[time-dependent LDA] AlHS2 [Pmn21]: main peak of electron energy loss by TDDFT = 18.5 eV
[r2SCAN meta-GGA] NbTcB [P-62m]: density = 8.98 g/cm³, energy above competing phases = -4 meV/atom, cohesive energy = 6.93 eV/atom, states at Fermi level = 0.29 per eV per atom
[r2SCAN meta-GGA] MgCu2-type Ni2Y (remark: doubtful): density of states within about 0.2 eV of the Fermi level = 0.482 states/eV per atom
[DFT (PBE)] β′-ZnAu, +1% uniaxial strain along [111]: resistivity times mean free path, ρλ (in the basal plane) = 8.515 10⁻¹⁶ Ω m², resistivity times mean free path, ρλ (along c) = 8.192 10⁻¹⁶ Ω m², energy relative to the unstrained cell = 0.944 meV/atom, uniaxial stress, positive in tension = 1.854 GPa
[r2SCAN+U+rVV10] monoclinic FeCO3 [C2/c]: density = 3.98 g/cm³, energy above competing phases = -108 meV/atom; vs measured: FeCO3 (siderite, R-3c): density = 3.96 g/cm³ (pure FeCO3)
[GFN1-xTB (tight binding)] 2H-SiC [P63mc], +2.4% uniaxial strain along [0001], other dimensions held: energy relative to the unstrained cell = 9.130 meV/atom, uniaxial stress, positive in tension = 10.58 GPa
[r2SCAN meta-GGA] half-Heusler NiTbSb: volume = 21.2 Å³ per atom; vs measured: volume = 21.11 Å³/atom (diffraction)
[an optimally tuned hybrid (PBE-based, with a spin-orbit correction)] hexagonal LuCl3 [P63/mmc]: calculated excess of the least direct gap over the band gap, by the optimally tuned hybrid = 0.00 eV
[vdW-DF-C09] ZnSnGe2O7 [C2]: lowest optical phonon at the zone centre (negative if imaginary) = -57.92 cm⁻¹
[r2SCAN meta-GGA] hexagonal SnNb4SiC2 [P-6m2]: volume = 14.9 Å³ per atom
[DFT (PBE)] cubic Fe3Ba4GeO12 [Im-3]: calculated band gap = 0.00 eV
[r2SCAN meta-GGA] TlAgSb2Te4 [C2/m]: density = 7.10 g/cm³, energy above competing phases = 25 meV/atom, cohesive energy = 2.55 eV/atom
[DFT (PBEsol)] hexagonal InGaO3 [P63/mmc], at 3 GPa: lowest optical phonon at the zone centre (negative if imaginary) = 83.92 cm⁻¹, mean lattice thermal conductivity at 300 K = 24.01 W/(m K), lattice thermal conductivity across the c axis at 300 K = 24.53 W/(m K), lattice thermal conductivity along the c axis at 300 K = 22.97 W/(m K), mean lattice thermal conductivity at 300 K with a single isotope of each element = 24.12 W/(m K)
[r2SCAN meta-GGA] L12 Ni3Cu, (111) face, 6.0 Å film: work function = 4.97 eV
[DFT (PBEsol)] tetragonal LuAsO4 [I41/amd]: volume = 12.7 Å³ per atom; vs measured: volume = 12.53 Å³/atom (diffraction)
[DFT (PBEsol)] monoclinic ZnCd3S2Se2 [Pm]: formation energy = -0.61 eV per atom